r²SCAN+SOC run on LaCoNb2O7Br (P4/mmm) finished: magnetic moment = 0.25 μB/atom
r²SCAN with HSE06 band edges run on BiScO4 (Cmmm), F on O's site, site 4g at 0.31 0 0, in equilibrium with the phases into which the crystal would decompose finished: formation energy with Fermi level in mid gap = -0.23 eV
r²SCAN, for its lowest face run on In3Bi2O8 (C2/m, monoclinic) finished: surface energy = 0.25 J/m², work function = 4.80 eV
vdW-DF-cx+U run on GaGdO3 (C2/m, monoclinic) finished: largest spin moment on one atom = 6.845 μB
r2SCAN run on Al3Sc4 (P6/mmm, hexagonal) finished: volume = 20.3 Å³/atom
r2SCAN run on PuAcBa2O6 (P2_1/c, monoclinic) finished: energy above hull = 0.0 meV/atom, cohesive energy = 6.05 eV/atom, density = 7.76 g/cm³, formation energy with spin-orbit coupling = -3.299 eV/atom
r2SCAN run on Sc4Sb2O (I4/mmm, tetragonal) finished: reflectance (450 nm) = 34 %, reflectance (550 nm) = 29 %, reflectance (633 nm) = 33 %, reflectance (650 nm) = 35 %
r²SCAN+U shifted to the HSE06 gap run on CrZnBi2O6 (P1, triclinic) finished: theoretical onset above band gap = 0.31 eV, onset of direct absorption at 10 per μm = 3.14 eV, direct absorption at 589 nm = 0.00 per μm, efficiency of an ideal solar cell 0.5 μm thick by direct absorption = 14.9 %
r2SCAN run on BaGa2Ge2 (P-3m1) finished: formation energy = -0.40 eV/atom
r2SCAN run on Sc8C2N3 (C2/m) finished: volume = 15.1 Å³/atom
r2SCAN run on SnCuPtSc (F-43m, cubic) finished: colour CIELAB (L*) = 80, colour CIELAB (a*) = 3, colour CIELAB (b*) = 16, colour CIELAB (C*) = 16
r2SCAN run on Sn4PdIr3Ca2 (P-4m2, tetragonal) finished: interband ε2 (0.5 eV) = 84, interband ε2 (0.75 eV) = 61, interband ε2 (1 eV) = 39, interband ε2 (1.25 eV) = 34, interband ε2 (1.5 eV) = 22, interband ε2 (2 eV) = 10
AM05 run on ordered Sn0.75Ge0.25 (I-42d, tetragonal) finished: density of states within about 0.2 eV of the Fermi level = 0.499 states/eV per atom
r2SCAN run on CrSn3P6O24 (R3, rhombohedral) finished: electron mass (in the ab plane) = 42 m_e, electron mass (along c) = 41 m_e
r2SCAN run on GaHo3O6 (Cmc2_1, orthorhombic), (110) surface finished: surface energy = 1.16 J/m2
r²SCAN0 run on ordered In0.2Ga0.8P0.8Sb0.2 (R3m, rhombohedral) finished: theoretical band gap = 1.38 eV
r²SCAN+U run on BiMn2O6 (P-31m) finished: electrons per atom (filled shells, O 2p) = 4.9, band centre from the valence band top (filled shells, O 2p) = -3.30 eV
HSE06+SOC run on SnTi2O6 (P-31m, trigonal), n-type carriers finished: Seebeck coefficient at 300 K (doping 1e+18 per cm³) = -528 μV/K, Seebeck coefficient at 300 K (doping 1e+19 per cm³) = -331 μV/K, Seebeck coefficient at 300 K (doping 1e+20 per cm³) = -150 μV/K, Seebeck coefficient at 300 K (doping 1e+21 per cm³) = -42 μV/K
HSE06+SOC run on Ba6SrZrB6O18 (R-3, rhombohedral), n-type carriers (remark: The electrons are so heavy that they may hop rather than move in bands, which the calculation assumes) finished: highest power factor over relaxation time (300 K) = 2.8 ×10¹⁰ W/(m K² s), highest power factor over relaxation time (600 K) = 2.5 ×10¹⁰ W/(m K² s), highest power factor over relaxation time (900 K) = 2.0 ×10¹⁰ W/(m K² s)
r²SCAN+rVV10 run on ordered Fr2Te0.5Se0.5 (P4/mmm, tetragonal) finished: nearest neighbours (Fr–Se) = 3.72 Å, nearest neighbours (Fr–Te) = 3.86 Å
r2SCAN run on Y4RhSe2S (P2/m) finished: states at the Fermi level per eV per atom of its element (Y 4d) = 0.94, states at the Fermi level per eV per atom of its element (Rh 4d) = 0.29, states at the Fermi level per eV per atom of its element (Se 4p) = 0.084, states at the Fermi level per eV per atom of its element (S 3p) = 0.066
r²SCAN+rVV10 run on AlSbO3 (P2_12_12_1, orthorhombic) finished: energy above hull = 117 meV/atom, cohesive energy = 5.32 eV/atom, density = 4.32 g/cm³, formation energy with spin-orbit coupling = -2.291 eV/atom
PBE run on fcc Sr finished: magnetic moment = 0.00 μB/atom
HSE06 run on tetradymite Bi2Te2S finished: theoretical least direct gap = 0.66 eV [expt.: band gap = 0.22 eV (polycrystal, from the Seebeck coefficient against temperature)]
r²SCAN with HSE06 band edges run on La2Ag2O2TeSe (P4mm), F on Se's site finished: zero phonon line (electron capture at charge 0) = 1.14 eV, relaxation energy (electron capture at charge 0) = 0.44 eV, mean phonon energy (electron capture at charge 0) = 16 meV, lower bound on the Huang Rhys factor (electron capture at charge 0) = 28.0, classical barrier to nonradiative capture (electron capture at charge 0) = 0.28 eV, emission peak if radiative (electron capture at charge 0) = 0.70 eV
r²SCAN+U run on FeNa2Cl4 (Pbam, orthorhombic) finished: electron density of states mass = 26 m_e, effective density of conduction states at 300 K = 3.3e+21 per cm³, distance to the next conduction band of its spin = 0.00 eV, hole mass = 18 m_e, hole density of states mass = 16 m_e, effective density of valence states at 300 K = 1.6e+21 per cm³
r2SCAN run on La2Pt4In3Sn (P-4m2) finished: interband ε2 (0.5 eV) = 86, interband ε2 (0.75 eV) = 49, interband ε2 (1 eV) = 33, interband ε2 (1.25 eV) = 24, interband ε2 (1.5 eV) = 20, interband ε2 (2 eV) = 13
DD-r²SCANH with spin-orbit coupling run on BeLi2GeS4 (I-4, tetragonal) finished: theoretical band gap = 4.57 eV
r²SCAN+rVV10 run on In2Te2S (C2/m, monoclinic) finished: theoretical least direct gap = 1.65 eV, theoretical band gap with spin-orbit coupling = 1.39 eV
r2SCAN run on Ta2YLaO8 (P2/c, monoclinic), m/n superlattice, m = 2, n = 2 finished: hole mass (harmonic mean over directions) = 2.191 m_e
r²SCAN+rVV10 run on AgScTe2 (P-3m1) finished: energy above hull = 4 meV/atom, cohesive energy = 4.03 eV/atom, density = 6.51 g/cm³, formation energy with spin-orbit coupling = -0.918 eV/atom
PBEsol run on MnCo2Ni (I-4m2) finished: orbital moment of the most magnetic element = 0.021 μB, shear modulus (Hill average) = 132.8 GPa, Young's modulus (Hill average) = 336.9 GPa, elastic constant C11 = 337.1 GPa, elastic constant C12 = 190.1 GPa, elastic constant C13 = 188.5 GPa